First-principles data

## SnRhNb half-Heusler, under uniaxial strain of -0.75% in the [111] direction
PBEsol on HSE06 bands + SOC results
spherically averaged electron mobility μn (300 K): 709.0 cm2/V·s
electron mobility parallel to the applied stress at 300 K: 691.9 cm2/V·s
mean electron mobility transverse to the applied stress at 300 K: 717.5 cm2/V·s

## In2ScN3 (#156), under biaxial strain of +2% in the (0001) plane
PBEsol on HSE06 bands + SOC results
spherically averaged electron mobility μn (300 K): 1415 cm2/V·s
300 K electron mobility averaged within the strain plane: 1610 cm2/V·s
cross-plane electron mobility (normal to the strained plane, 300 K): 1024 cm2/V·s
p-type carrier mobility at 300 K (orientational average): 32.33 cm2/V·s
300 K average hole mobility in the plane of the applied strain: 46.67 cm2/V·s
hole mobility perpendicular to the strained plane at 300 K: 3.650 cm2/V·s

## AlGaN2 (#166), under uniaxial strain of +1.5% in the [0001] direction
PBEsol on HSE06 bands + SOC results
spherically averaged electron mobility μn (300 K): 526.3 cm2/V·s
electron mobility parallel to the applied stress at 300 K: 505.6 cm2/V·s
mean electron mobility transverse to the applied stress at 300 K: 536.6 cm2/V·s
measured: Al0.5Ga0.5N (alloy, P63mc): electron mobility = 33.6 cm²/(V s) (film, doped, 1.4e+18 carriers per cm³, 295 K, Hall mobility, van der Pauw Hall effect)